## LiSrAl3N4 (space group P-1, no. 2)
r2SCAN meta-GGA results
E_form: -1.4 eV per atom

## Ag6SnTe4 (space group Fmm2, no. 42)
r2SCAN+rVV10 results
optical dielectric constant (real part, 633 nm): 14
imaginary part of the dielectric constant at a wavelength of 633 nm: 18

## wurtzite-derived Zn2PN3, +1% (010) biaxial strain
SevenNet-0+D3(BJ) (machine-learned potential) results
energy relative to the unstrained structure: 1.976 meV per atom
mean in-plane stress σ_∥ (positive = tensile): 2.988 GPa

## VMoAu (space group C2/m, no. 12)
r2SCAN meta-GGA results
magnitude of e²qQ/h at the Mo site: 0.852 MHz
Mo NQR frequency ν_NQR (highest line): 0.246 MHz

## Ti(10-11) on top of ZnSe(110)
r2SCAN+rVV10 results
remark: this method failed a lab check: work of separation
work of interfacial separation: 2.37 J/m2

## Cu2GaBS4 (space group I-4)
r2SCAN meta-GGA results
largest linear electro-optic coefficient: 2.15 pm/V
largest product of the cubed refractive index and the Pockels coefficient: 44.2 pm/V
maximum electro-optic figure of merit n³r/ε (ε along the field): 4.66 pm/V

## Pb2BiAuTe2S3 (space group Pmmn)
r2SCAN+rVV10 results
elastic tensor component C44: 7.6 GPa
elastic tensor component C55: 8.7 GPa
elastic tensor component C66: 56.0 GPa

## Hf3AlN(021) on top of Lu2Si2O7(110)
r2SCAN+rVV10 results
minimum atom–atom distance between film and substrate: 2.16 Å
interface dipole: 1.18 eV

## Nb14WPd (space group Cmmm, no. 65)
r2SCAN meta-GGA results
remark: metallic, and in good metals electrons carry most of the heat
Pugh ratio (K/G): 3.91
P-wave velocity V_P: 5.15 km s⁻¹
sound velocity v_T (shear mode): 2.25 km s⁻¹
average sound velocity: 2.54 km s⁻¹
θ_Debye: 291 K
minimum lattice thermal conductivity: 0.79 W m-1 K-1

## ordered In0.5Al0.5S (space group C2/c, no. 15)
r2SCAN+SOC results
remark: The undoped crystal's own electrons and holes change the coefficient by 10 μV/K or more up to 10¹⁸ per cm³ at 600 K and up to 10¹⁹ at 900 K, and the second set's often at heavier doping and lower temperature too. Those values hang on the gap, and on giving electrons and holes the same relaxation time. r2SCAN usually makes a gap too narrow. HSE06 gives these bands a gap of 0.92 eV
intrinsic Seebeck coefficient at 600 K with DOS scattering: -563 uV/K
intrinsic Seebeck coefficient at 900 K with DOS scattering: -380 uV/K

## CoBi2O6 (space group P-31m, no. 162)
HLE17 results
N(E) within ~0.2 eV of E_F: 0.173 states/eV per atom
spin polarization near E_F: -95.11 %
maximum site-projected spin moment: 2.662 Bohr magnetons

## cadmoselite (CdSe), at 8 GPa
r2SCAN meta-GGA results
average volume per atom: 26 Å³/atom
measured: CdSe (P63mc) at ambient pressure: volume = 28.05 Å³/atom (diffraction)